{"compound": "MoCaF5", "space_group": "C2/c", "method": "r2SCAN+U", "C_V,m at 50 K [J/(mol K)]": 35.0, "C_V,m at 100 K [J/(mol K)]": 80.5, "C_V,m at 200 K [J/(mol K)]": 128.8, "C_V,m at 298 K [J/(mol K)]": 149.1, "C_V,m at 600 K [J/(mol K)]": 167.3, "C_V,m at 1000 K [J/(mol K)]": 171.5}
{"compound": "dicalcium cuprate (Ca2CuO3)", "space_group": "Immm", "method": "DFT (r2SCAN)", "C_V,m at 50 K [J/(mol K)]": 12.6, "C_V,m at 100 K [J/(mol K)]": 51.6, "C_V,m at 200 K [J/(mol K)]": 102.0, "C_V,m at 298 K [J/(mol K)]": 123.6, "C_V,m at 600 K [J/(mol K)]": 142.2, "C_V,m at 1000 K [J/(mol K)]": 147.0}
{"compound": "Ga3InO6", "space_group": "Cm", "method": "DFT (r2SCAN)", "C_V,m at 50 K [J/(mol K)]": 29, "C_V,m at 100 K [J/(mol K)]": 79, "C_V,m at 200 K [J/(mol K)]": 149, "C_V,m at 298 K [J/(mol K)]": 188, "C_V,m at 600 K [J/(mol K)]": 230, "C_V,m at 1000 K [J/(mol K)]": 242}
{"compound": "chromic sulphate (Cr2(SO4)3)", "space_group": "R-3", "method": "r2SCAN+U", "C_V,m at 50 K [J/(mol K)]": 36, "C_V,m at 100 K [J/(mol K)]": 100, "C_V,m at 200 K [J/(mol K)]": 199, "C_V,m at 298 K [J/(mol K)]": 262, "C_V,m at 600 K [J/(mol K)]": 357, "C_V,m at 1000 K [J/(mol K)]": 396, "lab value": "heat capacity 67.4 cal/(mol K) (273 to 373 K)"}
{"compound": "Cu2ZnSnS4", "space_group": "Pmn21", "method": "DFT (r2SCAN)", "C_V,m at 50 K [J/(mol K)]": 56.0, "C_V,m at 100 K [J/(mol K)]": 110.4, "C_V,m at 200 K [J/(mol K)]": 164.8, "C_V,m at 298 K [J/(mol K)]": 181.6, "C_V,m at 600 K [J/(mol K)]": 195.2, "C_V,m at 1000 K [J/(mol K)]": 197.6, "lab value": "Cu2ZnSnS4 (I-4): heat capacity 190 J/(mol K) (polycrystal, 295 K, relaxation calorimetry)"}
{"compound": "BeZn3S4", "space_group": "R3m", "method": "DFT (r2SCAN)", "C_V,m at 50 K [J/(mol K)]": 36.8, "C_V,m at 100 K [J/(mol K)]": 87.2, "C_V,m at 200 K [J/(mol K)]": 149.6, "C_V,m at 298 K [J/(mol K)]": 172.8, "C_V,m at 600 K [J/(mol K)]": 192.0, "C_V,m at 1000 K [J/(mol K)]": 196.8}
{"compound": "Ba2InMoO6", "space_group": "I4/mmm", "method": "r2SCAN+U", "C_V,m at 50 K [J/(mol K)]": 46, "C_V,m at 100 K [J/(mol K)]": 110, "C_V,m at 200 K [J/(mol K)]": 177, "C_V,m at 298 K [J/(mol K)]": 207, "C_V,m at 600 K [J/(mol K)]": 237, "C_V,m at 1000 K [J/(mol K)]": 245}
{"compound": "BiSiF7", "space_group": "P21", "method": "DFT (r2SCAN)", "C_V,m at 50 K [J/(mol K)]": 39.6, "C_V,m at 100 K [J/(mol K)]": 83.7, "C_V,m at 200 K [J/(mol K)]": 144.0, "C_V,m at 298 K [J/(mol K)]": 176.4, "C_V,m at 600 K [J/(mol K)]": 209.7, "C_V,m at 1000 K [J/(mol K)]": 218.7}
{"compound": "AlMnSiO5", "space_group": "Pnnm", "method": "r2SCAN+U", "C_V,m at 50 K [J/(mol K)]": 8.8, "C_V,m at 100 K [J/(mol K)]": 38.4, "C_V,m at 200 K [J/(mol K)]": 92.8, "C_V,m at 298 K [J/(mol K)]": 128.8, "C_V,m at 600 K [J/(mol K)]": 174.4, "C_V,m at 1000 K [J/(mol K)]": 189.6}
{"compound": "BaSc2S4", "space_group": "Pnma", "method": "DFT (r2SCAN)", "C_V,m at 50 K [J/(mol K)]": 34.3, "C_V,m at 100 K [J/(mol K)]": 93.1, "C_V,m at 200 K [J/(mol K)]": 144.9, "C_V,m at 298 K [J/(mol K)]": 159.6, "C_V,m at 600 K [J/(mol K)]": 170.8, "C_V,m at 1000 K [J/(mol K)]": 172.9}
{"compound": "K2MgSnTe4", "space_group": "I-42m", "method": "r2SCAN+rVV10", "C_V,m at 50 K [J/(mol K)]": 101.6, "C_V,m at 100 K [J/(mol K)]": 157.6, "C_V,m at 200 K [J/(mol K)]": 186.4, "C_V,m at 298 K [J/(mol K)]": 193.6, "C_V,m at 600 K [J/(mol K)]": 197.6, "C_V,m at 1000 K [J/(mol K)]": 199.2}
{"compound": "La2BaS4", "space_group": "I-42d", "method": "r2SCAN+rVV10", "C_V,m at 50 K [J/(mol K)]": 51.8, "C_V,m at 100 K [J/(mol K)]": 111.3, "C_V,m at 200 K [J/(mol K)]": 153.3, "C_V,m at 298 K [J/(mol K)]": 164.5, "C_V,m at 600 K [J/(mol K)]": 172.2, "C_V,m at 1000 K [J/(mol K)]": 173.6}
{"compound": "Sr2ZnAsP", "space_group": "Cmc21", "method": "r2SCAN+rVV10", "C_V,m at 50 K [J/(mol K)]": 43.0, "C_V,m at 100 K [J/(mol K)]": 86.0, "C_V,m at 200 K [J/(mol K)]": 112.0, "C_V,m at 298 K [J/(mol K)]": 118.5, "C_V,m at 600 K [J/(mol K)]": 123.0, "C_V,m at 1000 K [J/(mol K)]": 124.0}
{"compound": "SrMo2O4(AsO4)2", "space_group": "P21/c", "method": "DFT (r2SCAN)", "C_V,m at 50 K [J/(mol K)]": 58, "C_V,m at 100 K [J/(mol K)]": 139, "C_V,m at 200 K [J/(mol K)]": 245, "C_V,m at 298 K [J/(mol K)]": 306, "C_V,m at 600 K [J/(mol K)]": 381, "C_V,m at 1000 K [J/(mol K)]": 406}
{"compound": "NiFeS4", "space_group": "P21/c", "method": "DFT (r2SCAN)", "C_V,m at 50 K [J/(mol K)]": 10.2, "C_V,m at 100 K [J/(mol K)]": 49.8, "C_V,m at 200 K [J/(mol K)]": 105.6, "C_V,m at 298 K [J/(mol K)]": 127.2, "C_V,m at 600 K [J/(mol K)]": 143.4, "C_V,m at 1000 K [J/(mol K)]": 147.6}
{"compound": "AlGd3C", "space_group": "Pm-3m", "method": "DFT (r2SCAN)", "C_V,m at 50 K [J/(mol K)]": 47.5, "C_V,m at 100 K [J/(mol K)]": 82.0, "C_V,m at 200 K [J/(mol K)]": 107.0, "C_V,m at 298 K [J/(mol K)]": 115.5, "C_V,m at 600 K [J/(mol K)]": 122.0, "C_V,m at 1000 K [J/(mol K)]": 124.0}
{"compound": "SnSrB2S6", "space_group": "R-3", "method": "DFT (r2SCAN)", "C_V,m at 50 K [J/(mol K)]": 63, "C_V,m at 100 K [J/(mol K)]": 120, "C_V,m at 200 K [J/(mol K)]": 177, "C_V,m at 298 K [J/(mol K)]": 204, "C_V,m at 600 K [J/(mol K)]": 234, "C_V,m at 1000 K [J/(mol K)]": 243}
{"compound": "GaK3S3", "space_group": "P21/c", "method": "r2SCAN+rVV10", "C_V,m at 50 K [J/(mol K)]": 61.6, "C_V,m at 100 K [J/(mol K)]": 114.8, "C_V,m at 200 K [J/(mol K)]": 152.6, "C_V,m at 298 K [J/(mol K)]": 163.8, "C_V,m at 600 K [J/(mol K)]": 171.5, "C_V,m at 1000 K [J/(mol K)]": 173.6}
{"compound": "Ti4YCa3O12", "space_group": "Pm", "method": "r2SCAN+U", "C_V,m at 50 K [J/(mol K)]": 38, "C_V,m at 100 K [J/(mol K)]": 144, "C_V,m at 200 K [J/(mol K)]": 314, "C_V,m at 298 K [J/(mol K)]": 396, "C_V,m at 600 K [J/(mol K)]": 468, "C_V,m at 1000 K [J/(mol K)]": 488}
{"compound": "ZnMgSi2P4", "space_group": "I-4", "method": "DFT (r2SCAN)", "C_V,m at 50 K [J/(mol K)]": 28.0, "C_V,m at 100 K [J/(mol K)]": 73.6, "C_V,m at 200 K [J/(mol K)]": 137.6, "C_V,m at 298 K [J/(mol K)]": 165.6, "C_V,m at 600 K [J/(mol K)]": 190.4, "C_V,m at 1000 K [J/(mol K)]": 196.0}
{"compound": "AlInZnTe2Se2", "space_group": "P1", "method": "r2SCAN+rVV10", "C_V,m at 50 K [J/(mol K)]": 68.6, "C_V,m at 100 K [J/(mol K)]": 119.0, "C_V,m at 200 K [J/(mol K)]": 154.7, "C_V,m at 298 K [J/(mol K)]": 164.5, "C_V,m at 600 K [J/(mol K)]": 172.2, "C_V,m at 1000 K [J/(mol K)]": 173.6}
{"compound": "aluminum orthotantalate (AlTaO4)", "space_group": "Pnc2", "method": "DFT (r2SCAN)", "C_V,m at 50 K [J/(mol K)]": 10.2, "C_V,m at 100 K [J/(mol K)]": 32.4, "C_V,m at 200 K [J/(mol K)]": 77.4, "C_V,m at 298 K [J/(mol K)]": 104.4, "C_V,m at 600 K [J/(mol K)]": 135.0, "C_V,m at 1000 K [J/(mol K)]": 144.0, "lab value": "AlTaO4 (C2/m): heat capacity 97.08 J/(mol K) (polycrystal, 273 K, DSC)"}
{"compound": "BaZnC2N4", "space_group": "Pbca", "method": "DFT (r2SCAN)", "C_V,m at 50 K [J/(mol K)]": 33.6, "C_V,m at 100 K [J/(mol K)]": 72.0, "C_V,m at 200 K [J/(mol K)]": 114.4, "C_V,m at 298 K [J/(mol K)]": 136.0, "C_V,m at 600 K [J/(mol K)]": 167.2, "C_V,m at 1000 K [J/(mol K)]": 183.2}
{"compound": "Cs2LiLaB2O6", "space_group": "Pbcm", "method": "DFT (r2SCAN)", "C_V,m at 50 K [J/(mol K)]": 66, "C_V,m at 100 K [J/(mol K)]": 122, "C_V,m at 200 K [J/(mol K)]": 179, "C_V,m at 298 K [J/(mol K)]": 212, "C_V,m at 600 K [J/(mol K)]": 263, "C_V,m at 1000 K [J/(mol K)]": 284}
{"compound": "CrSrTeO6", "space_group": "P-31c", "method": "DFT (r2SCAN)", "C_V,m at 50 K [J/(mol K)]": 27.9, "C_V,m at 100 K [J/(mol K)]": 66.6, "C_V,m at 200 K [J/(mol K)]": 127.8, "C_V,m at 298 K [J/(mol K)]": 164.7, "C_V,m at 600 K [J/(mol K)]": 205.2, "C_V,m at 1000 K [J/(mol K)]": 216.9}
{"compound": "PdNiSi2", "space_group": "P21/m", "method": "DFT (r2SCAN)", "C_V,m at 50 K [J/(mol K)]": 16.0, "C_V,m at 100 K [J/(mol K)]": 46.4, "C_V,m at 200 K [J/(mol K)]": 78.0, "C_V,m at 298 K [J/(mol K)]": 88.8, "C_V,m at 600 K [J/(mol K)]": 96.8, "C_V,m at 1000 K [J/(mol K)]": 98.8}
{"compound": "Al2La4O9", "space_group": "P21/c", "method": "DFT (r2SCAN)", "C_V,m at 50 K [J/(mol K)]": 54, "C_V,m at 100 K [J/(mol K)]": 136, "C_V,m at 200 K [J/(mol K)]": 240, "C_V,m at 298 K [J/(mol K)]": 292, "C_V,m at 600 K [J/(mol K)]": 348, "C_V,m at 1000 K [J/(mol K)]": 364}
{"compound": "CuAg2SbSe4", "space_group": "I-42m", "method": "r2SCAN+rVV10", "C_V,m at 50 K [J/(mol K)]": 92.8, "C_V,m at 100 K [J/(mol K)]": 151.2, "C_V,m at 200 K [J/(mol K)]": 184.8, "C_V,m at 298 K [J/(mol K)]": 192.8, "C_V,m at 600 K [J/(mol K)]": 197.6, "C_V,m at 1000 K [J/(mol K)]": 199.2}
{"compound": "KAs4O6N3", "space_group": "P6/mmm", "method": "DFT (r2SCAN)", "C_V,m at 50 K [J/(mol K)]": 78, "C_V,m at 100 K [J/(mol K)]": 146, "C_V,m at 200 K [J/(mol K)]": 217, "C_V,m at 298 K [J/(mol K)]": 259, "C_V,m at 600 K [J/(mol K)]": 314, "C_V,m at 1000 K [J/(mol K)]": 333}
{"compound": "Cu2CdSiSe2S2", "space_group": "Fmm2", "method": "DFT (r2SCAN)", "C_V,m at 50 K [J/(mol K)]": 62.4, "C_V,m at 100 K [J/(mol K)]": 116.8, "C_V,m at 200 K [J/(mol K)]": 164.8, "C_V,m at 298 K [J/(mol K)]": 181.6, "C_V,m at 600 K [J/(mol K)]": 194.4, "C_V,m at 1000 K [J/(mol K)]": 197.6}
{"compound": "disodium hexahydroxoplatinate (Na2Pt(OH)6)", "space_group": "P-3", "method": "r2SCAN+rVV10", "C_V,m at 50 K [J/(mol K)]": 30, "C_V,m at 100 K [J/(mol K)]": 81, "C_V,m at 200 K [J/(mol K)]": 160, "C_V,m at 298 K [J/(mol K)]": 210, "C_V,m at 600 K [J/(mol K)]": 280, "C_V,m at 1000 K [J/(mol K)]": 314}
{"compound": "WScO4", "space_group": "Cmmm", "method": "r2SCAN+U", "C_V,m at 50 K [J/(mol K)]": 13.2, "C_V,m at 100 K [J/(mol K)]": 42.0, "C_V,m at 200 K [J/(mol K)]": 87.6, "C_V,m at 298 K [J/(mol K)]": 112.2, "C_V,m at 600 K [J/(mol K)]": 138.0, "C_V,m at 1000 K [J/(mol K)]": 145.2}